First-principles data

r2SCAN meta-GGA gives Ag4 Al3 Ga1 Te8 (Cm) (-1.5% uniaxial strain along [001]) a length of lattice vector a of 12.69 Å, a cell parameter along the b axis of 8.869 Å, a length of lattice vector c of 8.772 Å, a density ρ of 5.392 g cm⁻³, an average distance from each atom to its closest neighbor of 2.612 Å and a smallest first-neighbour distance of silver of 2.731 Å. r2SCAN meta-GGA gives Pt substituting for Pd in La1 P1 Pd1 (P63/mmc) (1 in 8) a length of lattice vector a of 4.274 Å, a length of lattice vector c of 8.017 Å, a doped-site bond distance d_avg, averaged over the 3 nearest neighbours of 2.457 Å and a lattice volume change on a per-atom basis of 0.027 %. r2SCAN meta-GGA predicts that Pb substituting for Pt in platinum ditelluride (P-3m1) (1 in 9) has a length of lattice vector a of 4.068 Å, a length of lattice vector c of 5.716 Å, a doped-site bond distance d_avg, averaged over the 6 nearest neighbours of 2.984 Å and a lattice volume change on a per-atom basis of 4.427 %. RPBE gives zircon-type LuPO4 (I41/amd) a length of lattice vector a of 6.976 Å and a length of lattice vector c of 6.029 Å. In the lab, it shows a = 6.792, c = 5.954 Å (diffraction). DFT (PBEsol) predicts that strontium tin oxide (R-3c) has a length of lattice vector a of 5.754 Å, a length of lattice vector c of 13.85 Å, a density ρ of 6.380 g cm⁻³, an average distance from each atom to its closest neighbor of 2.145 Å and an average distance from Sr to its 3 nearest neighbors of 2.488 Å. In experiments on SrSnO3 (perovskite, Pnma), the density is 6.434 g/cm³ (from unit-cell volume). HSE06+D3 gives wurtzite-derived Zn2PN3 a length of lattice vector a of 9.276 Å, a cell parameter along the b axis of 5.413 Å and a length of lattice vector c of 4.883 Å. In experiments on it, a = 9.378, b = 5.477, c = 4.924 Å (powder X-ray diffraction, on the paper's own axes). r2SCAN meta-GGA gives Na substituting for Ir in Ir3 Nb1 (Pm-3m) (1 in 24) a length of lattice vector a of 3.908 Å, a doped-site bond distance d_avg, averaged over the 12 nearest neighbours of 2.802 Å and a lattice volume change on a per-atom basis of 0.633 %. r2SCAN meta-GGA predicts that Ir substituting for Pt in CaF2-type platinum dialuminide (1 in 8) has a length of lattice vector a of 5.899 Å, a doped-site bond distance d_avg, averaged over the 8 nearest neighbours of 2.526 Å and a lattice volume change on a per-atom basis of -0.279 %. r2SCAN meta-GGA gives Ti substituting for In in CsCl-type PdIn (1 in 16) a length of lattice vector a of 3.261 Å, a doped-site bond distance d_avg, averaged over the 8 nearest neighbours of 2.729 Å and a lattice volume change on a per-atom basis of -0.477 %. r2SCAN meta-GGA predicts that As2 Ca1 Mn2 (P-3m1) (+2% biaxial strain in the (0001) plane) (remark: not the ground state) has a length of lattice vector a of 4.371 Å, a length of lattice vector c of 6.979 Å, a density ρ of 4.312 g cm⁻³, an average distance from each atom to its closest neighbor of 2.729 Å, a smallest first-neighbour distance of manganese of 2.640 Å and a first-shell Mn bond distance (max.) of 2.659 Å. In experiments on unstrained As2 Ca1 Mn2 (trigonal CaAl2Si2-type, P-3m1), a = 4.238, c = 7.033 Å (300 K, hexagonal setting, powder XRD Rietveld). r2SCAN meta-GGA predicts that Bi substituting for Zn in N6 Zn1 (C2) (1 in 6) has a length of lattice vector a of 11.32 Å, a cell parameter along the b axis of 5.754 Å, a length of lattice vector c of 7.440 Å, a doped-site bond distance d_avg, averaged over the 4 nearest neighbours of 2.489 Å and a lattice volume change on a per-atom basis of 4.947 %. r2SCAN meta-GGA gives Al1 In1 N2 (P3m1) (+1.5% uniaxial strain along [0001]) a length of lattice vector a of 3.304 Å, a length of lattice vector c of 11.04 Å, a density ρ of 5.407 g cm⁻³, an average distance from each atom to its closest neighbor of 1.978 Å, a smallest first-neighbour distance of indium of 2.100 Å and a first-shell In bond distance (max.) of 2.211 Å. r2SCAN meta-GGA gives Hg substituting for Ag in Ag1 Al1 Te4 Zn2 (I-42m) (1 in 4) a length of lattice vector a of 6.277 Å, a length of lattice vector c of 12.22 Å, a doped-site bond distance d_avg, averaged over the 4 nearest neighbours of 2.922 Å and a lattice volume change on a per-atom basis of 1.672 %. r2SCAN meta-GGA gives Cd1 Hf1 (P4/nmm) a length of lattice vector a of 3.044 Å, a length of lattice vector c of 9.209 Å, a density ρ of 11.32 g cm⁻³ and an average distance from each atom to its closest neighbor of 3.044 Å. HSE06 hybrid DFT gives In4Al2AsPSb4 (C2) (at 3 GPa) a length of lattice vector a of 6.122 Å, a cell parameter along the b axis of 18.37 Å, a length of lattice vector c of 6.122 Å, a density ρ of 5.337 g cm⁻³, an average distance from each atom to its closest neighbor of 2.594 Å and a smallest first-neighbour distance of indium of 2.570 Å. PBE+D3 predicts that hexagonal PtSn has a length of lattice vector a of 4.131 Å and a length of lattice vector c of 5.467 Å. Measurements on PtSn (P63/mmc) find a = 4.11, c = 5.44 Å (NiAs type (B8)). HSE06+D3 predicts that Ga1 In2 Se2 Te1 (Cm) (-1% uniaxial strain along [100]) has a length of lattice vector a of 20.84 Å, a cell parameter along the b axis of 4.056 Å, a length of lattice vector c of 9.099 Å, a density ρ of 5.237 g cm⁻³, an average distance from each atom to its closest neighbor of 2.619 Å and a smallest first-neighbour distance of tellurium of 2.647 Å. r²SCAN+D3(BJ) gives Hf2TiSe3S3 (P1) a length of lattice vector a of 6.264 Å, a cell parameter along the b axis of 6.272 Å, a length of lattice vector c of 7.001 Å, a density ρ of 5.971 g cm⁻³, an average distance from each atom to its closest neighbor of 2.507 Å and a smallest first-neighbour distance of selenium of 2.573 Å. r2SCAN meta-GGA gives Hg1 Mg2 Se1 Te4 Zn2 (Cm) (-1% biaxial strain in the (010) plane) a length of lattice vector a of 35.76 Å, a cell parameter along the b axis of 4.454 Å, a length of lattice vector c of 7.607 Å, a density ρ of 5.326 g cm⁻³, an average distance from each atom to its closest neighbor of 2.644 Å and a smallest first-neighbour distance of magnesium of 2.544 Å. HSE06 hybrid DFT gives arsenous iodide (R-3) a length of lattice vector a of 7.553 Å and a length of lattice vector c of 23.111 Å. In experiments on AsI3 (R-3), a = 7.19, c = 21.38 Å (DO5). DFT (PBEsol) predicts that Nb substituting for Zr in Co1 Zn1 Zr2 (P4/mmm) (1 in 16) has a length of lattice vector a of 3.207 Å, a length of lattice vector c of 6.458 Å, a doped-site bond distance d_avg, averaged over the 14 nearest neighbours of 2.924 Å and a lattice volume change on a per-atom basis of -0.722 %. vdW-DF-cx predicts that GdPd (Cmcm) has a length of lattice vector a of 3.719 Å, a cell parameter along the b axis of 10.561 Å and a length of lattice vector c of 4.512 Å. In experiments on it, a = 3.736, b = 10.55, c = 4.548 Å (diffraction, on the paper's own axes). r2SCAN meta-GGA gives monoclinic NiCo2Se4 (C2/m) a length of lattice vector a of 12.11 Å, a cell parameter along the b axis of 3.536 Å, a length of lattice vector c of 6.110 Å, a density ρ of 7.151 g cm⁻³, an average distance from each atom to its closest neighbor of 2.377 Å and a ∠(a, c) of the conventional cell of 119.0 degrees. r2SCAN meta-GGA gives Cr substituting for Fe (next to 9 Fe and 3 Ni) in Co2 Fe1 Ni1 (P3m1) (11.1% Cr) (remark: doubtful) a length of lattice vector a of 2.486 Å, a length of lattice vector c of 24.58 Å, a doped-site bond distance d_avg, averaged over the 12 nearest neighbours of 2.528 Å and a lattice volume change on a per-atom basis of 0.411 %.